Crystal  Space group  System  Method  Result  lab value
Cs2GaSb2  Pnma  -  r2SCAN+rVV10  energy of formation -0.58 eV/atom  -
Y2CoNiSi4  Amm2  -  r2SCAN meta-GGA  absorption of a small sphere in water (400 to 700 nm) 15 μm²/μm³; absorption of a small sphere in water (700 to 1350 nm) 8.4 μm²/μm³  -
zircon-type ZrSiO4  -  -  HSE06 hybrid DFT  volume 10.9 Å³/atom  volume = 10.95 Å³/atom (diffraction)
ordered Hg0.25Zn0.75Se  #31  (100) surface plane, HgZnSe2 termination above Se, from the bulk band edges  r2SCAN+rVV10  surface electron affinity 4.58 eV  -